| Crystal | Symmetry | System | Method | Remark | Result | lab value |
|---|---|---|---|---|---|---|
| Ta3Pd | Cmmm | - | DFT (r2SCAN) | - | elastic constant (C11) 244 GPa; elastic constant (C12) 181 GPa; elastic constant (C13) 186 GPa; elastic constant (C22) 274 GPa; elastic constant (C23) 147 GPa; elastic constant (C33) 330 GPa | - |
| Sc2FeIn4Sn2 | I4/mmm | - | MACE-MPA-0 (machine-learned potential) | without LO-TO splitting | top optical phonon 189 cm⁻¹ | - |
| CaZnGe | P6₃/mmc, #194 | - | DFT (r2SCAN) | - | density of states within about 0.2 eV of the Fermi level 0.191 states/eV per atom; shear modulus (Hill average) 45.50 GPa; Young's modulus (Hill average) 107.6 GPa; elastic constant C11 157.7 GPa; elastic constant C12 31.51 GPa; elastic constant C13 25.88 GPa | - |
| Ti₂Si | I4/mcm, #140 | - | hybrid DFT (HSE06) | - | theoretical band gap 0.00 eV | - |
| AlGaSnBi₂ | P4/mmm, #123 | 2 + 2 superlattice | PET-OMAD-S (machine-learned potential) | - | bulk modulus 52 GPa | - |
| Ga₃Al₅As₄P₄ | R3m, #160 | - | DFT (PBEsol) | doubtful | mean electronic relative permittivity 10.01; mean lattice thermal conductivity at 300 K 25.78 W/(m K); lattice thermal conductivity across the c axis at 300 K 31.43 W/(m K); lattice thermal conductivity along the c axis at 300 K 14.47 W/(m K); mean lattice thermal conductivity at 300 K with a single isotope of each element 26.06 W/(m K); long-wavelength refractive index (mean over directions) 3.164 | - |
| SrAg₄As₂ | R3̄m, #166 | - | DFT (r2SCAN) | - | colour CIELAB (L*) 75; colour CIELAB (a*) -2; colour CIELAB (b*) 5; colour CIELAB (C*) 5 | - |
| Hf₃TiS₅Se₃ | Cm, #8 | ultrathin sheet, 2 layers | PET-MAD-S 1.6+D3(BJ) (machine-learned potential) | - | cleavage energy 0.38 J/m² | - |
| Ca4Mg3Ga | P4/mmm | - | DFT (r2SCAN) | - | states at the Fermi level 0.64 per eV per atom | - |
| PtB | I4/mmm, #139 | - | HISS+SOC | - | volume 13.4 Å³ per atom | PtB (P63/mmc): volume 9.91 Å³/atom (diffraction) |
| CrWCN | P3m1 | O substituting for N, 1 in 9 | rMS-RPBEl | doubtful | spin polarisation near the Fermi level 37.31 %; largest spin moment on one atom 1.841 μB | - |
| KCN₇ | P2₁/c, #14 | - | r2SCAN+SOC | - | valence spin splitting 0.00 meV; valence spin splitting coefficient α 0.00 eV Å; conduction spin splitting 0.00 meV; conduction spin splitting coefficient α 0.00 eV Å | - |
| GaMo₄Te₄Se₄ | F4̄3m, #216 | - | DFT (r2SCAN) | - | field gradient Vzz (Ga) 0.61 ×10²¹ V/m²; field gradient's asymmetry (Ga) 0.39; quadrupole coupling size (Ga) 2.52 MHz; highest NQR line (Ga) 1.29 MHz; field gradient Vzz (Mo) -2.76 ×10²¹ V/m²; field gradient's asymmetry (Mo) 0.53 | - |
| PbCeV2O8 | I-4m2 | - | DFT (r2SCAN) | - | hole mass (in the ab plane) 1.5 m_e; hole mass (along c) 0.97 m_e | - |
| TiRhZnIn | F4̄3m, #216 | - | DFT (r2SCAN) | - | volume 15.8 Å³ per atom | - |
| AgBiF₅ | C2/c, #15 | - | DFT (r2SCAN) | - | Curie Weiss temperature -276 K | - |
| Ta₅Rh₂ | I4/mmm, #139 | - | SevenNet-0 (machine-learned potential) | - | elastic constant C44 33.20 GPa; Poisson's ratio (Hill average) 0.445; longitudinal speed of sound in a polycrystal 3.986 km/s; transverse speed of sound in a polycrystal 1.256 km/s; elastic Debye temperature 164.6 K | - |
| SrAl₂H₂ | P3̄m1, #164 | p-type carriers | HSE06+SOC | - | Seebeck coefficient at 300 K (doping 1e+18 per cm³) -25 μV/K; Seebeck coefficient at 300 K (doping 1e+19 per cm³) -23 μV/K; Seebeck coefficient at 300 K (doping 1e+20 per cm³) 4 μV/K; Seebeck coefficient at 300 K (doping 1e+21 per cm³) 16 μV/K | - |
| TlC₃H₂Se | P1̄, #2 | - | r2SCAN+SOC | - | undoped conductivity over relaxation time (900 K) 0.0011 ×10¹⁸ per Ω m s | - |
| Ni₂GaSnAl | Cm, #8 | - | HISS | - | theoretical band gap 0.00 eV | - |
| NiAs/6H-SiC (0001̄) Schottky contact | - | - | DFT (r2SCAN) | - | interface energy 1.29 J/m² | - |
| CuAsTeSe | R3m, #160 | - | r2SCAN shifted to the HSE06 gap+SOC | - | refractive index at 589 nm (across c) 3.53; refractive index at 589 nm (along c) 2.90 | - |
| Rb₃Ni₂PaO₆ | C2/m, #12 | - | r2SCAN+U | - | sizes of spin moments (with spin-orbit coupling, Ni) 1.71 μB; net spin moment (with spin-orbit coupling) 3.99 μB per formula unit | - |
| Am₂O₂(CO₃) | Cmcm, #63 | - | DFT (r2SCAN) | - | site moments (Am) 5.41 μB | - |